According to r2SCAN+rVV10, cubic HfN(100) on a cubic LiZnN(100) substrate (remark: this method failed a lab check: work of separation) has a work of separation W_sep of 2.52 J/m2. According to r2SCAN+D3(BJ), C₈H₄Cl₂N₂ (C2/c) (at a pressure of 8 GPa) has a calculated Eg (direct) of 2.314 eV. According to r2SCAN shifted to the HSE06 gap, AlGa₇O₁₂ (P-1) has a direct absorption onset at α = 1 μm⁻¹ of 4.50 eV, a calculated optical absorption onset relative to Eg of 0.12 eV, a direct absorption onset at α = 10 μm⁻¹ of 5.57 eV, an absorption coefficient at 589 nm from direct transitions of 0.00 per μm and a theoretical maximum power conversion efficiency of a 0.5 μm thick solar cell from direct absorption of 0.0 %. According to r2SCAN+rVV10, glassy 79Al₂O₃·21P₂O₅ (remark: a learned potential made the glass; this method failed its lab check; its conductivities tend to be low) has a thermal conductivity (Allen-Feldman, 300 K) of 1.13 W/(m K) and a thermal diffusivity coefficient at 300 K of 0.517 mm²/s. At the r²SCAN level, Sr2Rh3Ir (R-3m) shows a ρ × λ (worst axis) of 14.1 ×10⁻¹⁶ Ω m² and a current spin polarization of 26 %. According to r2SCAN+U+rVV10 shifted to the HSE06 gap, FeTlCl₃ (C2/c) has a refractive index in the long-wavelength limit of 2.00, a high-frequency dielectric constant of 3.99, a n(589 nm) of 2.05, a birefringence Δn at long wavelengths of 0.028, a birefringence at 589 nm of 0.032 and a reciprocal dispersive power of 25. At the r2SCAN+rVV10 level, Fd-3m Si(110) on R3c BiAlO3(11-20) shows a minimum interfacial distance of 1.67 Å and an interface dipole (ID) of 0.446 eV. According to HSE06+SOC, conduction electrons in SnCaSr₂Se₄ (P2/m) has a 600 K Seebeck coefficient when doped to 1e+18 carriers per cubic centimeter of -573 μV K⁻¹, a 600 K Seebeck coefficient when doped to 1e+19 carriers per cubic centimeter of -380 μV K⁻¹, a 600 K Seebeck coefficient when doped to 1e+20 carriers per cubic centimeter of -212 μV K⁻¹ and a 600 K Seebeck coefficient when doped to 1e+21 carriers per cubic centimeter of -77 μV K⁻¹. According to DD-RSH-CAM, a Na_Zn center in ZnNaP (P4/nmm) has a (0/−1) CTL above the VBM of 0.04 eV and a (0/−1) CTL below the CBM of 2.12 eV. According to r²SCAN, AuCu₂SiS₄ (I-42m) has a D(EF) of 0.77 per eV per atom. According to r2SCAN+rVV10 and r2SCAN, TeF₄ (P2₁2₁2₁) has a C11 of 29.9 GPa, a C12 of 21.4 GPa, a C13 of 3.8 GPa, a C22 of 39.8 GPa, a C23 of 14.6 GPa and a C33 of 41.9 GPa. At the r²SCAN level, the (10-11) face of BiIn₆ (R-3) (In-terminated, with In and In beneath) shows an outward shift δz of outer In atoms with respect to mid-slab of -0.23 Å. At the r2SCAN+rVV10 level, the (010) face of ZnBaGeSe₄ (Ama2) (terminated by a half layer of Ba, with Se beneath) shows an average surface stress (fxx + fyy)/2 (positive in tension) of 0.0 N/m. At the r²SCAN level, a-W₅₈Ni₂₈Si₁₄ (remark: a learned potential made the glass; this method failed its lab check) shows an overall thermal conductivity λ at 300 K of 5.02 W/(m K), a thermal conductivity (electronic, 300 K) of 4.50 W/(m K) and a κ_lat at T = 300 K of 0.52 W/(m K). According to r²SCAN, Ga₂Au₄Ag₃ (C2/m) has an unscreened Drude plasma frequency ħω_p of 7.21 eV, a lowest principal unscreened plasma frequency of 6.54 eV, a −ε′/ε″ (633 nm) of 1.8, a solar absorptance at zero transmittance of 21 %, a luminous transmittance of a 10 nm thick film of 34 % and a hyperbolic bandwidth of 0.00 eV. According to HSE, a V_Se center in Al₂Ag₂Te₃Se (C2) has a (+2/0) CTL above the VBM of 0.40 eV, a (+2/0) CTL below the CBM of 1.67 eV, a (0/−1) CTL above the VBM of 1.45 eV, a (0/−1) CTL below the CBM of 0.61 eV, a (−1/−2) CTL above the VBM of 1.87 eV and a (−1/−2) CTL below the CBM of 0.20 eV. At the r2SCAN+SOC level, BaH₂I (Amm2) shows a valence-band spin splitting of 4 meV and a conduction-band spin splitting of 0.00 meV. At the r2SCAN+rVV10 level, cubic VN(100) on a cubic MgSe₂(100) substrate shows a minimum interfacial distance of 2.60 Å and an interface dipole (ID) of -0.31 eV. According to PET-OMat-S+D3(BJ) (machine-learned potential), Cd₃ZnSSe₂Te (Amm2) has an atomic volume of 27.6 Å3/atom. According to r²SCAN, LiMg2Zn3Be3ScSe10 (Pm) has a heat of formation of -1.14 eV atom⁻¹. According to GGA-PBEsol, Ag₆Ir (I4/mmm) has a heat of formation of 0.17 eV atom⁻¹. According to HSE, VSn₃Sr₄O₁₂ (Fmmm) has a calculated band gap including spin-orbit coupling of 2.75 eV. At the r²SCAN level, VFeAl12 (Amm2) shows a C11 of 172 GPa, a C12 of 48.9 GPa, a C13 of 81.7 GPa, a C22 of 227 GPa, a C23 of 51.2 GPa and a C33 of 187 GPa. At the r2SCAN+rVV10 shifted to the HSE06 gap level, C₅H₁₀ (P2₁/c) shows a direct absorption onset at α = 1 μm⁻¹ of 8.65 eV, a calculated optical absorption onset relative to Eg of 0.46 eV, a direct absorption onset at α = 10 μm⁻¹ of 9.05 eV, an absorption coefficient at 589 nm from direct transitions of 0.00 per μm and a theoretical maximum power conversion efficiency of a 0.5 μm thick solar cell from direct absorption of 0.0 %. At the r2SCAN+rVV10 level, Ga₃In₂As₃S₃ (Pmm2) shows a heat of formation of -0.56 eV atom⁻¹. At the r²SCAN level, Mg3ZnO4 (Pmmm) (at 600 K) shows a lattice thermal conductivity κL of an individual 100 nm crystallite along the a axis of 7.3 W/(m K), an intragrain lattice thermal conductivity along b for a grain size of 100 nm of 5.3 W/(m K) and a lattice thermal conductivity along the c axis within a single 100 nm grain of 4.9 W/(m K). At the r²SCAN level, CuPt₃Rh₂ (P4/mmm) shows an atomic volume of 14.2 Å3/atom. According to MS2, SnCoCu₂S₄ (Fmm2) has an atomic volume of 19.3 Å3/atom. When SnCoCu2S4 (I-42m) is measured, the volume is 19.63 Å³/atom (diffraction). At the r²SCAN level, Pt₆RhRu (C2/m) shows a ρ × λ (worst axis) of 7.85 ×10⁻¹⁶ Ω m² and a current spin polarization of 22 %. At the PET-OMAD-S (machine-learned potential) level, MoVTi₂N₂ (Imm2) shows a heat of formation of -1.11 eV atom⁻¹. At the r2SCAN+U+rVV10 level, the (01-1) face of NiN₂O₆ (P-1) shows a γ_surf of 0.09 J/m2. At the r²SCAN level, Be₂ZnKF₈ (R-3) shows a magnetic moment of 0.08 μ_B/atom.